First-principles data

ScZn$_{3}$P$_{3}$ [P6$_{3}$/mmc] by r2SCAN → r2SCAN gap without the coupling 0.32 eV
ScTi$_{2}$Ga$_{4}$ (1 1 0) surface [I4/mmm], top layer ScGa$_{2}$, then Ga by r2SCAN → work function 4.2 eV
BaTaP [P4/nmm] by r2SCAN+rVV10 → states at Fermi level with spin-orbit coupling 0.32 per eV per atom
As2Te3O11 [P-1] by r2SCAN+rVV10 → layer electron affinity 2.81 eV, layer thickness between outermost nuclei 2.41 Å, layer spacing in the crystal 4.86 Å, shortest contact between layers 2.86 Å
Sr3Ag7Sb4 [C2/m] by r2SCAN → energy of formation -0.5 eV/atom
YAlTiO$_{5}$ [Pbam] by r2SCAN → gap slope with pressure 7.1 meV/GPa, calculated gap slope with log volume -1.32 eV, calculated least direct gap slope with log volume -0.42 eV, hydrostatic bulk modulus 185 GPa
Zr8Ga4CN3 [P-3m1] by r2SCAN → field gradient Vzz (C) 0.28 ×10²¹ V/m², field gradient's asymmetry (C) 0.00
EuAgP [P6$_{3}$/mmc] by r2SCAN → field gradient Vzz (P) -3.93 ×10²¹ V/m², field gradient's asymmetry (P) 0.00
PtCu$_{4}$Ga [P-3m1] by r2SCAN → plasma frequency 7.21 eV, rms Fermi velocity 8.95 ×10⁵ m/s, resistivity times mean free path 8.59 ×10⁻¹⁶ Ω m², lowest plasma frequency 7.03 eV, highest plasma frequency 7.54 eV, resistivity times mean free path along best axis 8.26 ×10⁻¹⁶ Ω m²
RhCo$_{2}$Ni$_{8}$ [C2/m] by PBEsol → shortest distance from Ni to its first shell of neighbours 2.413 Å, longest distance from Ni to its first shell of neighbours 2.552 Å
Rh(111)/CaCO$_{3}$(10−14) (calcite structure) stack by r2SCAN+rVV10 (remark: this method failed a lab check: a work of adhesion's change between two substrates) → work of separation 0.810 J/m², work of adhesion (at most twice the metal's surface energy) 0.812 J/m², contact angle 134 degrees
ScMnB$_{4}$ [Pbam] by r2SCAN → elastic constant (C11) 528 GPa, elastic constant (C12) 104 GPa, elastic constant (C13) 80.0 GPa, elastic constant (C22) 530 GPa, elastic constant (C23) 86.7 GPa, elastic constant (C33) 393 GPa
CaPdPtGa$_{2}$ [P4/nmm] by r2SCAN → interband ε2 (3 eV) 6.3, interband ε2 (5 eV) 6.0
zinc orthovanadate [Cmce] by r2SCAN → calculated least direct gap 3.12 eV; vs measured: band gap 2.96 eV (powder, UV-vis absorption edge with integrating sphere)
Ir$_{2}$CrGa [P4/mmm] by r2SCAN → electrons per atom (filled shells, Ir 5d) 8.0, band centre from the Fermi level (filled shells, Ir 5d) -3.28 eV, electrons per atom (filled shells, Cr 3d) 4.9, band centre from the Fermi level (filled shells, Cr 3d) -2.39 eV, electrons per atom (filled shells, Ga 4s) 1.0, band centre from the Fermi level (filled shells, Ga 4s) -8.20 eV
monoclinic Pt$_{3}$Si by r2SCAN → rms displacement along one axis at 0 K (Pt) 0.030 Å, rms displacement along one axis at 0 K (Si) 0.048 Å